Simulation summary

With DFT-HSE06, we obtain for orthorhombic Nb2 Pd1 (space group Fmmm) (under biaxial strain of +0.5% in the (100) plane) a lowest optical-branch frequency at the BZ center (negative for an imaginary mode) of 77.38 1/cm.
With DFT-HSE06, we obtain for hexagonal Al1 La3 Mn1 S7 (10-10) (space group P6₃) (terminated by S over S and La, from the bulk band edges) an E_vac − E_CBM of 3.27 eV.
With rMS-RPBEl, we obtain for K2NiF4-type Ca₂SiO₄ (at 4 GPa) an atomic volume of 10.8 Å³ per atom. Measurements on Ca2SiO4 (P21/c) at ambient pressure find a volume of 12.24 Å³/atom (diffraction).
With DFT-r2SCAN, we obtain for the 237Np Mössbauer parameters of monoclinic Br6 Ga1 Np1 Rb2 (space group P2₁/c) a Np IS vs. NpAl₂ of 29 mm/s.
With r2SCAN+rVV10 shifted to the HSE06 gap, we obtain for rhombohedral K4 Sc1 Se8 Y3 (space group R-3m) a computed offset of the absorption onset above the band gap of 0.53 eV, a direct absorption edge (α = 10 μm⁻¹) of 3.51 eV, an α at 589 nm (direct transitions only) of 0.00 per μm and a η_max of an ideal 0.5 μm thick solar cell (direct transitions only) of 4.0 %.
Calculations on tetragonal Au1 Zn2 Zr2 (space group P4/mbm) with DFT-r2SCAN yield a Fermi-level DOS including spin-orbit effects of 0.54 per eV per atom.
With DFT-r2SCAN, we obtain for orthorhombic Al1 Ga1 Ge1 (space group Pnma) a computed energy band gap of 0.00 eV.
Calculations on rhombohedral Po1 Sc1 (space group R-3m) with G0W0 from r2SCAN yield a hot-electron lifetime at 2 eV (G0W0) of 1.2 fs, an inelastic mean free path (IMFP) of 2 eV electrons from G₀W₀ of 0.3 nm, an inelastic mean free path (IMFP) of 5 eV electrons from G₀W₀ of 0.5 nm, a G0W0 hole lifetime at 2 eV of 10.5 fs and a hole IMFP at 2 eV (G0W0) of 5.3 nm.
With HSEsol, we obtain for monoclinic Cd31 S8 Se24 Te1 (space group Cm) an atomic volume of 27.3 Å³ per atom.
Calculations on orthorhombic Rh2 Si1 (space group Pnma) with r2SCAN+rVV10 yield a bulk elastic modulus of 251 GPa.
Calculations on Sn5Sb6 (space group R-3m) with DFT-r2SCAN yield an atomic volume of 29.6 Å³ per atom.
With DFT-r2SCAN, we obtain for Li2Ba2UO6 (space group R-3m) an energy above the hull (EAH) of 35 meV atom⁻¹, an E_coh per atom of 5.67 eV atom⁻¹, a density of 6.29 g/cm^3 and a spin-orbit-corrected formation energy per atom of -2.997 eV atom⁻¹.
Calculations on WO3 (space group Pm-3m) (+2.25% shear strain between [001] and [110]) with DFT-HSE06 yield a lowest optical-branch frequency at the BZ center (negative for an imaginary mode) of -339.2 1/cm.
With DFT-r2SCAN, we obtain for tetragonal Ni2 Sc2 Sn1 (211) (space group P4/mbm) (spin-unpolarized) a surface energy γ of 1.42 J/m2.
With r2SCAN+D3, we obtain for rhombohedral Cr2 O12 S3 (space group R-3) (remark: D3 may have made this false) a μ_spin(Cr) of 2.44 Bohr magnetons.
With DFT-HSE06, we obtain for tetragonal Gd1 O8 V2 Yb1 (space group I-4m2) a computed energy band gap of 4.51 eV.
With DFT-r2SCAN, we obtain for Na2YIrO6 (space group P21/c) an absolute value of the spin moment μ_S at the Ir site (SOC included) of 0.59 Bohr magnetons.
Calculations on trigonal Br3 Cl1 I3 Nb3 S1 (space group P3m1) with DFT-HSE06 yield a computed energy band gap of 1.51 eV.
Calculations on Au14SnAs (space group Amm2) with DFT-r2SCAN yield a nearest-neighbour Au–As distance of 2.89 angstrom, a minimum Au–Au interatomic distance of 2.91 angstrom and a nearest-neighbour Au–Sn distance of 2.92 angstrom.
Calculations on HfPd5P (space group P4/mmm) with DFT-r2SCAN (remark: metallic, and in good metals electrons carry most of the heat) yield a Pugh ratio (K/G) of 3.27, a longitudinal sound velocity v_L of 4.79 km/s, a sound velocity v_T (shear mode) of 2.23 km/s, a Debye velocity of 2.52 km/s, a Debye temp. of 300 K and a minimum lattice contribution to the thermal conductivity of 0.83 W/(m K).
With r2SCAN+rVV10, we obtain for Cu(111) on HfN(001) (rock salt structure) an ideal work of separation of 2.86 J/m2, a min(W_sep, 2γ_metal) of 2.86 J/m2, a wetting angle of 57.2 ° and an equilibrium interfacial distance d_0 of 2.36 angstrom.
Calculations on Al2In4N3As3 (space group Amm2) with r2SCAN+D3(BJ) yield an atomic volume of 19.4 Å³ per atom.
Calculations on monoclinic Mg2 Pb1 Te4 Zn1 (space group Pm) (uniaxially strained by +1% along [100]) with TPSSh yield a computed smallest direct gap of 2.055 eV and a median optical transition energy of 4.675 eV.
With DFT (LDA), we obtain for trigonal ordered ZnS₀.₂₅Se₀.₇₅ (space group P3m1) a computed smallest direct gap of 1.108 eV.